DFT (r2SCAN) run on Hg₄SSeTe₂ in R3m finished: lowest optical phonon at the zone centre (negative if imaginary) = 14.69 cm⁻¹
DFT-PBEsol run on Ba4PCl5 in Immm finished: lowest optical phonon at the zone centre (negative if imaginary) = 41.98 cm⁻¹, mean electronic relative permittivity = 3.849, long-wavelength refractive index (mean over directions) = 1.962
PET-OMat-S (machine-learned potential) run on CuNi₂InSb in P3m1 finished: lowest optical phonon at the zone centre (negative if imaginary) = 88.46 cm⁻¹
WC run on silver aluminum selenide (AgAlSe₂) in P4₂/m finished: lowest optical phonon at the zone centre (negative if imaginary) = 22.96 cm⁻¹
PET-OMat-S (machine-learned potential) run on HfMoGe₂ in Imm2 finished: lowest optical phonon at the zone centre (negative if imaginary) = 90.57 cm⁻¹
DFT-PBEsol run on Y₃TaSe₇ in Cmcm finished: lowest optical phonon at the zone centre (negative if imaginary) = -89.38 cm⁻¹
DFT (r2SCAN) run on Y₃Zn₂CdIn₆ in C2/m, -1% [010] uniaxial strain finished: lowest optical phonon at the zone centre (negative if imaginary) = 44.04 cm⁻¹
MACE-MPA-0 (machine-learned potential) run on AlSn₃Cu₂ in Fmm2, -1.2% [010] uniaxial strain finished: lowest optical phonon at the zone centre (negative if imaginary) = 54.00 cm⁻¹
DFT (r2SCAN) run on Cs2BaMg2S4 in C2/m finished: lowest optical phonon at the zone centre (negative if imaginary) = 37.91 cm⁻¹, mean electronic relative permittivity = 3.620, long-wavelength refractive index (mean over directions) = 1.903
PET-OMAD-S (machine-learned potential) run on NbWMoC₃ in Cm finished: lowest optical phonon at the zone centre (negative if imaginary) = 192.4 cm⁻¹
DFT (r2SCAN) run on SrAsH in P2₁/m, biaxially strained by +0.8% in the (010) plane finished: lowest optical phonon at the zone centre (negative if imaginary) = 63.08 cm⁻¹
DFT-PBEsol run on CaPd₂PGe in I4mm finished: lowest optical phonon at the zone centre (negative if imaginary) = 87.13 cm⁻¹, resistivity from phonons at 300 K (in the basal plane) = 42.23 μΩ cm, resistivity from phonons at 300 K (along c) = 18.83 μΩ cm, electron-phonon coupling constant λ = 0.545, electrons' mean free path at 300 K = 4.886 nm
PET-MAD-S 1.6+D3(BJ) (machine-learned potential) run on Cd₄ZnSTe₄ in R3m finished: lowest optical phonon at the zone centre (negative if imaginary) = 21.20 cm⁻¹
PET-OMat-S (machine-learned potential) run on MgZrIrIn in F-43m, +3% biaxial strain in the (001) plane finished: lowest optical phonon at the zone centre (negative if imaginary) = 117.5 cm⁻¹
HSE06+D3(BJ) run on HfZrSe3Te in P3m1 finished: lowest optical phonon at the zone centre (negative if imaginary) = 29.72 cm⁻¹
SevenNet-0 (machine-learned potential) run on Mg₃Nd in Fm3̄m finished: lowest optical phonon at the zone centre (negative if imaginary) = 126.4 cm⁻¹
hybrid DFT (HSE06) run on Ti₂Zr₄B₃C in C2 finished: lowest optical phonon at the zone centre (negative if imaginary) = 160.5 cm⁻¹
hybrid DFT (HSE06) run on Ba2Pt3 in R-3m finished: lowest optical phonon at the zone centre (negative if imaginary) = 42.69 cm⁻¹
DFT (r2SCAN) run on Cs₂NbF₄ in I4/mmm finished: lowest optical phonon at the zone centre (negative if imaginary) = 34.66 cm⁻¹
DFT (r2SCAN) run on wurtzite-kesterite silver zinc tin sulfide, biaxially strained by -0.75% in the (001) plane finished: lowest optical phonon at the zone centre (negative if imaginary) = 32.19 cm⁻¹
DFT-PBEsol run on YIn₃GaN₅ in R3m, in the ScIn₃GaN₅ lattice finished: lowest optical phonon at the zone centre (negative if imaginary) = 29.88 cm⁻¹
PET-MAD-S 1.6 (machine-learned potential) run on Al5P2As2Sb in R3m finished: lowest optical phonon at the zone centre (negative if imaginary) = 48.41 cm⁻¹, mean lattice thermal conductivity at 300 K = 31.46 W/(m K), lattice thermal conductivity across the c axis at 300 K = 38.92 W/(m K), lattice thermal conductivity along the c axis at 300 K = 16.54 W/(m K), mean lattice thermal conductivity at 300 K with a single isotope of each element = 31.68 W/(m K)
LC-ωPBE run on YScGa2N4 in P4mm finished: lowest optical phonon at the zone centre (negative if imaginary) = -272.7 cm⁻¹
DFT (r2SCAN) run on Ni2Al in Cmc21 finished: lowest optical phonon at the zone centre (negative if imaginary) = 80.05 cm⁻¹
DFT (r2SCAN) run on Ba2NiSbO6 in Fm-3m finished: lowest optical phonon at the zone centre (negative if imaginary) = 135.4 cm⁻¹
PET-OMat-S (machine-learned potential) run on ScIn2N3 in Immm finished: lowest optical phonon at the zone centre (negative if imaginary) = 125.8 cm⁻¹
hybrid DFT (HSE06) run on In₃GaP₃As in Pm, pressurized to 2 GPa finished: lowest optical phonon at the zone centre (negative if imaginary) = 57.89 cm⁻¹
DFT-PBEsol run on Li2CaCl2Br2 in Cmmm finished: lowest optical phonon at the zone centre (negative if imaginary) = -65.77 cm⁻¹, mean electronic relative permittivity = 3.203, long-wavelength refractive index (mean over directions) = 1.790
HISS run on YScPdCu in F-43m finished: lowest optical phonon at the zone centre (negative if imaginary) = 67.32 cm⁻¹
DFT (r2SCAN) run on PtNi₄ in I4/m, -4.5% [110] uniaxial strain finished: lowest optical phonon at the zone centre (negative if imaginary) = 157.6 cm⁻¹
HISS run on Re₆AlGe in Pm3̄ finished: lowest optical phonon at the zone centre (negative if imaginary) = 41.23 cm⁻¹
DFT-PBEsol run on omega-phase titanium finished: lowest optical phonon at the zone centre (negative if imaginary) = 139.1 cm⁻¹, resistivity from phonons at 300 K (in the basal plane) = 50.60 μΩ cm, resistivity from phonons at 300 K (along c) = 49.26 μΩ cm, electron-phonon coupling constant λ = 0.463, electrons' mean free path at 300 K = 3.173 nm; vs measured: Ti (P63/mmc): resistivity 45.35 μΩ cm (single crystal, in the basal plane, 273 K), electron–phonon coupling constant 0.38 (by McMillan's formula, from Tc and Debye temperature, mu* = 0.13); Ti (hexagonal, P63/mmc): resistivity 48 μΩ cm (single crystal, along c, 298 K)